Simulation summary

formula & space group & case & method & result & expt. \\
\hline
Ca2VNi2 & C2/m, no. 12 & - & HSE06 & electronic DOS in a window of about ±0.4 eV centered on the Fermi energy 0.377 states/eV per atom; largest local magnetic moment (spin contribution) 2.463 μ_B & - \\
WB2 & R-3m, no. 166 & - & MGGAC & electronic DOS in a window of about ±0.4 eV centered on the Fermi energy 0.269 states/eV per atom & - \\
rocksalt GaTe & - & - & MS2 & electronic DOS in a window of about ±0.4 eV centered on the Fermi energy 0.354 states/eV per atom & - \\
Fe3Ge & Pm-3m, no. 221 & - & MS-B86bl & electronic DOS in a window of about ±0.4 eV centered on the Fermi energy 0.634 states/eV per atom; spin polarisation of the electronic states near the Fermi level -25.72 %; largest local magnetic moment (spin contribution) 2.250 μ_B & ordered moment 2.2 μB (for Fe, magnetization and Mossbauer spectroscopy) \\
CaTiSeO6 & P-31m, no. 162 & - & r2SCAN & electronic DOS in a window of about ±0.4 eV centered on the Fermi energy 0.419 states/eV per atom; spin polarisation of the electronic states near the Fermi level -50.06 %; largest local magnetic moment (spin contribution) 0.171 μ_B; ΔE vs. P312 order 259.8 meV/atom & - \\
Cu3Ag6In2 & C2/m & on the lattice of Au3Ag6In2 & r2SCAN+rVV10 & electronic DOS in a window of about ±0.4 eV centered on the Fermi energy 0.284 states/eV per atom & - \\
BaSrNi2Sn2 & P2_1/m, no. 11 & SL with (m, n) = (2, 2) & r2SCAN & electronic DOS in a window of about ±0.4 eV centered on the Fermi energy 0.538 states/eV per atom & - \\
ZrTe2Se & P2_1/m, no. 11 & - & r2SCAN+D3(BJ) & electronic DOS in a window of about ±0.4 eV centered on the Fermi energy 0.200 states/eV per atom; highest Γ-point phonon frequency of the simulation cell 241.1 cm-1 & - \\
AuAgCuIn & P3m1 & - & PBEsol & electronic DOS in a window of about ±0.4 eV centered on the Fermi energy 0.282 states/eV per atom & - \\
Ti4Rh3Co & P4/mmm, no. 123 & - & PBEsol & electronic DOS in a window of about ±0.4 eV centered on the Fermi energy 1.114 states/eV per atom; largest local magnetic moment (spin contribution) 0.760 μ_B & - \\
Mg2NiCu3 & R-3m, no. 166 & - & HSE06 & electronic DOS in a window of about ±0.4 eV centered on the Fermi energy 0.276 states/eV per atom & - \\
RhSbO4 & I41md & - & PBEsol & electronic DOS in a window of about ±0.4 eV centered on the Fermi energy 0.221 states/eV per atom & - \\
MnNi2In3 & P4/mmm, no. 123 & at a pressure of 6 GPa & PBEsol & electronic DOS in a window of about ±0.4 eV centered on the Fermi energy 0.528 states/eV per atom; largest local magnetic moment (spin contribution) 3.025 μ_B & - \\
Sn4SeS5Te2 & P1, no. 1 & - & LDA & electronic DOS in a window of about ±0.4 eV centered on the Fermi energy 0.172 states/eV per atom & - \\
C15 TaCr2 & - & Ru atom occupying a Cr lattice site (Ru_{Cr}), 1 out of 16 & HSEsol & electronic DOS in a window of about ±0.4 eV centered on the Fermi energy 0.698 states/eV per atom & - \\
Ca3GaN & Pm-3m, no. 221 & - & HSE06 & electronic DOS in a window of about ±0.4 eV centered on the Fermi energy 0.497 states/eV per atom & - \\
Fe4Pt5Ni & P4/mmm & - & HSE06 & electronic DOS in a window of about ±0.4 eV centered on the Fermi energy 0.415 states/eV per atom; spin polarisation of the electronic states near the Fermi level -49.46 %; largest local magnetic moment (spin contribution) 3.531 μ_B & - \\
Zn2AgS4 & Fd-3m & - & r2SCAN & electronic DOS in a window of about ±0.4 eV centered on the Fermi energy 0.842 states/eV per atom & - \\
Ti8C4N3O & R-3m, no. 166 & neutral native O interstitial (O_{i}), cell size N_atoms = 32 & OFR2 & electronic DOS in a window of about ±0.4 eV centered on the Fermi energy 0.332 states/eV per atom & - \\
Ag2CuSiS4 & I-4, no. 82 & Sb atom occupying a Si lattice site (Sb_{Si}), 1 out of 4 & PBEsol & electronic DOS in a window of about ±0.4 eV centered on the Fermi energy 0.506 states/eV per atom & - \\
monoclinic RhBi2 & - & - & PBEsol & electronic DOS in a window of about ±0.4 eV centered on the Fermi energy 0.356 states/eV per atom & - \\
LaFe3Ge2 & P6_3/mmc, no. 194 & - & r2SCAN+rVV10 & electronic DOS in a window of about ±0.4 eV centered on the Fermi energy 0.624 states/eV per atom; spin polarisation of the electronic states near the Fermi level -26.47 %; largest local magnetic moment (spin contribution) 2.834 μ_B & - \\
CrHfCN & I-4m2 & - & AM05 & electronic DOS in a window of about ±0.4 eV centered on the Fermi energy 0.474 states/eV per atom; spin polarisation of the electronic states near the Fermi level 43.94 %; largest local magnetic moment (spin contribution) 2.575 μ_B & - \\
HfWTi2O8 & C2, no. 5 & neutral Hf on the Ti site (Hf_{Ti}), cell size N_atoms = 36 & r2SCAN+D3(BJ) & electronic DOS in a window of about ±0.4 eV centered on the Fermi energy 0.299 states/eV per atom; spin polarisation of the electronic states near the Fermi level 84.45 %; total spin moment per cell 5.959 μ_B; largest local magnetic moment (spin contribution) 0.761 μ_B & - \\